DFT results

Compound, Symmetry, System, Method, Remark, Result, experiment
HfPdH, Cmcm, -, r2SCAN, -, shear modulus 30 GPa; Young's modulus 86 GPa, -
Zr₃TiN₄, Pmm2, -, PBEsol, -, volume 11.2 Å³/atom, -
ScNiZn2, Cmcm, -, r2SCAN, -, bulk modulus 109 GPa, -
BaOsF₆, R-3m, pressure: 10 GPa, HSE06, -, calculated band gap 2.13 eV, -
Tb5Ir4Ge10, P4/mbm, -, r2SCAN, -, states at the Fermi level per eV per atom of its element (Tb 5d) 0.41; states at the Fermi level per eV per atom of its element (Ir 5d) 0.38; states at the Fermi level per eV per atom of its element (Ge 4s) 0.026; states at the Fermi level per eV per atom of its element (Ge 4p) 0.23, -
ZrGeSeS3, Cmc21, at 300 K, r2SCAN+rVV10, -, median speed (heat carriers along the best direction) 2.2 km/s; median lifetime (heat carriers along the best direction) 16 ps, -
amorphous As20In8Se46Te26, -, -, r2SCAN+rVV10, a learned potential made the glass, mean Born charge (As) 1.88 e; mean Born charge (In) 3.21 e; mean Born charge (Se) -1.63 e; mean Born charge (Te) 0.44 e, -
TlPbPS₄, Pnma, -, HSE06, -, calculated band gap 2.76 eV, -
TiWV₂C₄, C2/m, -, PBEsol, -, lowest optical phonon at the zone centre (negative if imaginary) 85.38 cm⁻¹, -
Cu₂MgSiTe₄, I-42m, point defect v_Cu, DD-RSH-CAM, -, transition level above valence band (0/-1) 0.07 eV; transition level below conduction band (0/-1) 1.75 eV, -
P6₃/m Ba₄Ta₂O₉(10-10)/F-43m BeS(110) stack, -, -, r2SCAN+rVV10 with HSE06 band edges, -, valence offset (film less substrate) 2.33 eV; conduction offset (film less substrate) 3.85 eV, -
CaPtO₃, P6₃22, -, PBEsol, -, volume 13.6 Å³/atom, CaPtO3 (Cmcm): volume = 11.40 Å³/atom (diffraction)
Nb₂Ni, I4/mcm, -, r2SCAN, -, resistivity at 300 K 58.0 μΩ cm, -
55HfO₂–32ZrO₂–13SiO₂ glass (mol%), -, -, r2SCAN+rVV10, a learned potential made the glass, density 7.414 g/cm³; Young's modulus 140.310 GPa; mean coordination of the cations 6.235; mean bond length 2.080 Å; formation energy -3.597 eV/atom, -
UIr₂Ge₂, P4/nmm, (103) surface plane, r2SCAN, -, work function 4.25 eV, -
MgCd7Te8, F-43m, "interstitial Te, in the growth that favours it most", r2SCAN+rVV10 with HSE06 band edges, -, formation energy with Fermi level in mid gap 1.89 eV, -
CuZnSi2O6, C2/c, -, r2SCAN, -, energy above hull 56 meV/atom; cohesive energy 5.42 eV/atom; density 4.21 g/cm³, -
BiGaO₃, Pcca, 300 K, r2SCAN, -, lattice thermal conductivity 3.0 W/(m K); isotopically pure lattice thermal conductivity 3.0 W/(m K); lattice thermal conductivity in 100 nm grains 2.4 W/(m K); lattice thermal diffusivity 1.3 mm²/s; isochoric heat capacity 2.38 MJ/(m³ K); heat capacity weighted anharmonic linewidth percent of frequency 2.8, -
Pd₆PtCu₅, Cmmm, -, r2SCAN, -, mean Bader basin volume (Pd) 15.2 Å³; mean Bader basin volume (Pt) 17.0 Å³; mean Bader basin volume (Cu) 11.0 Å³, -
Rb₂ThS₃, C2/m, -, r2SCAN+rVV10, -, electron mass (at 17° from the normal to the bc plane) 0.86 m_e; electron mass (along b) 0.94 m_e; electron mass (at 17° from c) 1.2 m_e, -
HfZrO₄, Pc, "point defect Sr_Hf, ordered alloy phase", HSE06, -, transition level above valence band (0/-2) 1.19 eV; transition level below conduction band (0/-2) 4.40 eV, -
Na₄US₅, I4/m, -, r2SCAN, -, r2SCAN gap without the coupling 1.08 eV, -
Nb₃TaC₃, R3m, -, MACE-MPA-0 (machine-learned potential), -, volume 12.6 Å³/atom, -
CaNi₄B₄, P4₂/n, -, r2SCAN, -, width of hyperbolic range 0.00 eV; mean interband ε2 from 800 to 2500 nm 32, -
Au₇Ag₅, C2/m, "neutral point defect v_Ag (next to 4 Ag and 8 Au), supercell size: 36 atoms, chemical potential limit: Au-rich", r2SCAN+SOC, doubtful: it includes the strain energy of another functional's geometry, formation energy 0.66 eV, -
MoSeS, P-6m2, "point defect F_S, growth conditions giving the lowest defect formation energy", r2SCAN+rVV10 with HSE06 band edges, -, formation energy with Fermi level in mid gap 1.42 eV, -
SrCu₂P₄, Fddd, -, r2SCAN, -, formation energy -0.54 eV/atom, -
W₂MnB₂, P4/mbm, "(110) surface plane, B termination above W₂B₂", r2SCAN, -, work function 4.99 eV, -
C10H12N2NiO6S2, P-1, -, r2SCAN+rVV10, -, elastic constant (C44) 8.7 GPa; elastic constant (C55) 25.9 GPa; elastic constant (C66) 8.1 GPa; elastic constant (C14) 0.9 GPa; elastic constant (C15) -4.1 GPa; elastic constant (C16) -2.0 GPa, -
BaSrZrNbO₆, R-3, -, r2SCAN, -, formation energy -3.25 eV/atom, -
LaNiCuAl₂, P4/nmm, -, r2SCAN, -, nearest neighbours (Ni–Al) 2.43 Å; nearest neighbours (Cu–Al) 2.49 Å; nearest neighbours (La–Al) 3.26 Å, -
beta-TeO₃, -, -, r2SCANh, -, calculated least direct gap 2.93 eV; calculated band gap with spin-orbit coupling 2.91 eV; density 6.41 g/cm³; energy above competing phases -55 meV/atom, "band gap = 3.25 eV (VF3-type rhombohedral (phase I, beta-TeO3), powder), density = 5.08 g/cm³ (288 to 298 K)"